According to HSE06, BaSrMgTeO6 (F-43m) has an ε_∞ of 3.50, a real part of the refractive index of 1.87, a double refraction of 0.000, a sub-bandgap reflectance of 0.092 and an electronic polarizability of 14.1 Å³ per formula unit.
According to PBEsol + spin-orbit coupling, BaZnIn2Sn (I4mm) has a plasma frequency ω_p of 3.3 eV, an rms Fermi velocity √⟨v_F²⟩ of 0.73 ×10⁶ m/s, a Fermi-level density of states g(E_F) summed over spin of 0.22 per eV per atom, a total e–ph coupling constant of 0.28, a transport electron-phonon coupling constant of 0.28 and a median phonon energy weighted by α_tr²F(ω)/ω of 8.6 meV.
According to r2SCAN, La2SiO4(CO3) (P-1) has a C44 of 40.9 GPa, a C55 of 46.2 GPa, a C66 of 39.2 GPa, a C14 of 3.8 GPa, a C15 of -3.5 GPa and a C16 of -9.8 GPa.
At the r²SCAN with HSE06 band edges level, a vacancy on the bismuth sublattice in SrBi6O4(PO4)4 (P-1) (2i site, fractional coordinates 0.33, 0.13, 0.51, growth regime where this defect forms most readily) (remark: further charges may be stable) shows a defect formation energy of the +2 charge state for E_F at the valence band edge of 2.63 eV, a defect formation energy of the +1 charge state for E_F at the valence band edge of 3.20 eV, a defect formation energy of the 0 charge state for E_F at the valence band edge of 5.14 eV, a defect formation energy of the -1 charge state for E_F at the valence band edge of 6.93 eV and a defect formation energy of the -3 charge state for E_F at the valence band edge of 8.81 eV.
At the r2SCAN level, Cu2AuAl (Pmmn) shows a C44 of 34.2 GPa, a C55 of 60.6 GPa and a C66 of 36.2 GPa.
At the r2SCAN level, Ta4Ir2N (Fd-3m) shows an absorption cross section per unit volume of a small sphere in water from 400 to 700 nm of 15 μm²/μm³ and an absorption cross section per unit volume of a small sphere in water from 700 to 1350 nm of 4.0 μm²/μm³.
According to HSE06, Tm3SbO7 (Cmcm) (remark: 4f levels left out) has a computed band-gap energy of 4.79 eV.
According to HSE06, the complex formed by substitutional phosphorus on the germanium site and substitutional phosphorus on the germanium site in zinc blende Si0.5Ge0.5 (ordered alloy) (remark: P_Ge–P_Ge can rearrange into a lower defect) has an E_b for Fermi energy at the valence band edge (isolated defects minus complex) of -0.33 eV and an E_b for Fermi energy at mid-gap (isolated defects minus complex) of -0.33 eV.
According to PBEsol, SrCa2NAs (P4/mmm) has a lowest optical-branch frequency at the BZ center (negative for an imaginary mode) of 14.98 cm^-1.
According to r²SCAN shifted to the HSE06 gap, Sr2NpO4 (Pbam) has a n(0) of 1.93, an ε_∞ of 3.72, a RI at 589 nm of 1.98, an optical birefringence (λ → ∞) of 0.117, a birefringence at a wavelength of 589 nm of 0.163 and an Abbe number (ν_d) of 22.
According to HSE06, BaCu2GeS4 (P3121) (on the r2SCAN structure) has a computed minimum direct band gap of 2.39 eV. As measured, it has a band gap of 2.49 eV (UV-vis diffuse reflectance).
According to r²SCAN+rVV10, ordered InAs0.25P0.75 (I-42m) has a net magnetization of 0.00 Bohr magnetons per atom.
According to r2SCAN, Zr2Ru3Sb2 (01-12) (R3m) (outermost layer Ru, subsurface 2 Zr, from the bulk band edges) has a valence band maximum below the vacuum level of 3.71 eV.
At the r2SCAN level, La4AgC (C2/c) shows an interband ε_2 at 3 eV of 9.4 and an interband ε_2 at 5 eV of 4.6.
According to r²SCAN with HSE06 band edges, a vacancy on the arsenic sublattice in chalcopyrite ZnSiAs2 has a N_unpaired (q = +1) of 0.00, a N_unpaired (q = 0) of 1, a N_unpaired (q = -1) of 0.00, a N_unpaired (q = -2) of 1 and a N_unpaired (q = -3) of 0.00.
According to HSE06+D3, Br (Cmce) (at 2 GPa) has a longest Br bond length in the first coordination shell of 2.308 Å and a relative change in volume ΔV/V_0 of -17.34 %.
According to r²SCAN+rVV10, CaPb2WO6 (C2/m) (remark: doubtful: the cell and its end members may not have kept one structure) has an enthalpy of mixing ΔH_mix from the C2/m end members Ca3WO6 and Pb3WO6 of -49.69 meV atom⁻¹.
At the r²SCAN+rVV10 level, CaSb2S4 (C2) shows a shear modulus μ of 9.5 GPa, a Young's modulus (Y) of 25.8 GPa, a Poisson's ratio ν of 0.36, a crystal density of 3.86 g/cm^3, a bulk modulus of 28.7 GPa and a Ranganathan–Ostoja-Starzewski anisotropy index of 10.
According to DD-r²SCANH, half-Heusler HfRhAs (F-43m) has a computed band-gap energy of 0.98 eV.
According to PBEsol, AuAg4CuSn4 (Pm) (at p = 2 GPa) has a longest Sn bond length in the first coordination shell of 3.234 Å and a relative change in volume ΔV/V_0 of -2.314 %.
At the r2SCAN level, LiMoO2(PO4) (P21/c) (T/K = 300) shows an a-axis κ_ph within one 100 nm crystallite of 1.7 W/mK, an intragrain lattice thermal conductivity along b for a grain size of 100 nm of 1.0 W/mK and an intragrain lattice thermal conductivity along c for a grain size of 100 nm of 1.3 W/mK.
At the r²SCAN+rVV10 level, Fm-3m Yb(110) on P-4m2 HgCdTe2(100) [zincblende (110)] (remark: this method failed a lab check: work of separation) shows an interface separation energy of 2.34 J/m2.
According to r2SCAN, AgAu4Zn (C2/m) has a ΔH_f of -0.10 eV per atom.
According to r²SCAN+rVV10, single-layer gallium telluride/hafnium(0001) (remark: the sheet didn't stay whole) has an energy per unit area to separate the interface into unrelaxed slabs of 1.596 J/m2, an interfacial separation d_int of 2.562 Å, a WF of the contact of 4.544 eV and a change in E_vac after adding the 2D layer of -0.263 eV.